{"formula": "CsLuO2", "sg": "P63/mmc, no. 194", "xc": "WC", "calculated lowest direct band-gap energy E_dir [eV]": 2.862}
{"formula": "AuGaS2", "sg": "Cc, no. 9", "xc": "HSE06", "calculated lowest direct band-gap energy E_dir [eV]": 2.714}
{"formula": "cubic KNbO3", "case": "at 4 GPa", "xc": "MVS", "calculated lowest direct band-gap energy E_dir [eV]": 2.804}
{"formula": "GaAl4Sb3As2", "sg": "R3m, no. 160", "xc": "MN12-SX", "calculated lowest direct band-gap energy E_dir [eV]": 0.561}
{"formula": "Cd3Hg2S3Te2", "sg": "I-4m2, no. 119", "case": "+2.4% uniaxial strain along [001]", "xc": "HSE06", "calculated lowest direct band-gap energy E_dir [eV]": 0.644, "energy difference ΔE with respect to the unstrained lattice [meV atom⁻¹]": 1.344, "uniaxial normal stress (compression negative) [GPa]": 0.667}
{"formula": "ScInGa2N4", "sg": "C2/m, no. 12", "xc": "WC", "calculated lowest direct band-gap energy E_dir [eV]": 1.847}
{"formula": "AgBGeSe4", "sg": "I-4, no. 82", "xc": "r2SCAN", "calculated lowest direct band-gap energy E_dir [eV]": 1.816}
{"formula": "Ca3STe2", "sg": "P-3m1", "case": "(11-20) surface, 6.4 Å film", "xc": "GLLB-SC", "calculated lowest direct band-gap energy E_dir [eV]": 3.261}
{"formula": "Cs2SnCl3Br", "sg": "I4mm, no. 107", "xc": "r2SCAN+D3(BJ)", "calculated lowest direct band-gap energy E_dir [eV]": 1.742}
{"formula": "TlCu2InCl6", "sg": "R-3", "case": "-2.25% uniaxial strain along [11-20]", "xc": "evGW0@PBEsol", "calculated lowest direct band-gap energy E_dir [eV]": 3.275}
{"formula": "YBiO2I2", "sg": "P4mm, no. 99", "case": "+1% biaxial strain in the (001) plane", "xc": "GW (G0W0 from r2SCAN)", "calculated lowest direct band-gap energy E_dir [eV]": 3.544}
{"formula": "LiNbOsGe", "sg": "F-43m, no. 216", "xc": "HSE03", "calculated lowest direct band-gap energy E_dir [eV]": 1.955, "hole eff. mass (directional harmonic avg.) [mₑ]": 0.440}
{"formula": "kawazulite (Bi2Te2Se)", "case": "-1.5% uniaxial strain along [1-100]", "xc": "evGW@r2SCAN", "calculated lowest direct band-gap energy E_dir [eV]": 0.736, "measured": "unstrained Bi2Te2Se (kawazulite, rhombohedral tetradymite-type, R-3m): band gap 0.3 eV (single crystal, 295 K, infrared reflectance with Kramers-Kronig analysis)"}
{"formula": "RbLi2As", "sg": "R-3m, no. 166", "xc": "HSE06", "calculated lowest direct band-gap energy E_dir [eV]": 1.023}
{"formula": "Ag5BiF8", "sg": "C2/m", "case": "on the lattice of Ag5InF8", "xc": "LDA", "calculated lowest direct band-gap energy E_dir [eV]": 1.165}
{"formula": "HgZn3STe3", "sg": "R3m", "case": "on the lattice of HgCd3STe3", "xc": "HISS", "calculated lowest direct band-gap energy E_dir [eV]": 0.667}
{"formula": "Na3HF2", "sg": "Immm, no. 71", "case": "-0.8% uniaxial strain along [001]", "xc": "GW (G0W0 from r2SCAN)", "calculated lowest direct band-gap energy E_dir [eV]": 9.350}
{"formula": "Pb2Cd2S3Se", "sg": "R-3m, no. 166", "case": "+3.6% shear strain between [1-100] and [0001]", "xc": "r2SCAN", "calculated lowest direct band-gap energy E_dir [eV]": 1.246}
{"formula": "CsLiSeO4", "sg": "F-43m, no. 216", "xc": "v2-sregTM", "calculated lowest direct band-gap energy E_dir [eV]": 4.423}
{"formula": "ScInAl2N4", "sg": "P3m1, no. 156", "case": "-1% uniaxial strain along [0001]", "xc": "r2SCAN", "calculated lowest direct band-gap energy E_dir [eV]": 2.195}
{"formula": "YGaN2", "sg": "P3m1", "xc": "HSE06", "calculated lowest direct band-gap energy E_dir [eV]": 2.343}
{"formula": "TeSe2", "sg": "R-3m, no. 166", "case": "2D form, 2 layers", "xc": "HISS", "calculated lowest direct band-gap energy E_dir [eV]": 1.341}
{"formula": "HfZrSe4", "sg": "C2/m, no. 12", "xc": "r2SCAN+rVV10", "calculated lowest direct band-gap energy E_dir [eV]": 0.670}
{"formula": "ZrSnSi2O8", "sg": "I-4, no. 82", "case": "-1.5% biaxial strain in the (001) plane", "xc": "mBJ", "calculated lowest direct band-gap energy E_dir [eV]": 4.573}
{"formula": "In2Ga4AlP7", "sg": "Imm2, no. 44", "case": "-1% uniaxial strain along [100]", "xc": "HSE06", "calculated lowest direct band-gap energy E_dir [eV]": 2.112}
{"formula": "Mg2Zn3S2Te3", "sg": "R3m, no. 160", "xc": "PBE0+SOC", "calculated lowest direct band-gap energy E_dir [eV]": 1.954}
{"formula": "InNbO4", "sg": "P2/c, no. 13", "case": "-2% biaxial strain in the (001) plane", "xc": "HSE06", "calculated lowest direct band-gap energy E_dir [eV]": 5.126, "energy difference ΔE with respect to the unstrained lattice [meV atom⁻¹]": 9.685, "avg. in-plane stress (+ = tension) [GPa]": -6.276}
{"formula": "orthorhombic ZnGeN2", "sg": "Pna21", "case": "-2% uniaxial strain along [100]", "xc": "PBEsol", "calculated lowest direct band-gap energy E_dir [eV]": 1.780, "measured": "unstrained ZnGeN2 (orthorhombic, Pna21): band gap 3.3 eV (direct)"}
{"formula": "Pb3Nb2O8", "sg": "R-3m", "xc": "HSE06", "calculated lowest direct band-gap energy E_dir [eV]": 4.394, "hole eff. mass (directional harmonic avg.) [mₑ]": 0.867}
{"formula": "Pb4SeTe3", "sg": "P4/mmm", "case": "+3% biaxial strain in the (110) plane", "xc": "HSE06", "calculated lowest direct band-gap energy E_dir [eV]": 0.834, "energy difference ΔE with respect to the unstrained lattice [meV atom⁻¹]": 20.20, "avg. in-plane stress (+ = tension) [GPa]": 2.961}
{"formula": "InGaAl5Sb7", "sg": "R3m", "xc": "GW (G0W0 from r2SCAN)", "calculated lowest direct band-gap energy E_dir [eV]": 1.194}
{"formula": "chalcopyrite AgGaS2", "sg": "I-42d", "case": "+1.5% uniaxial strain along [001], other dimensions held", "xc": "DD-r2SCANH", "calculated lowest direct band-gap energy E_dir [eV]": 2.568, "measured": "unstrained AgGaS2 (I-42d): band gap 2.73 eV"}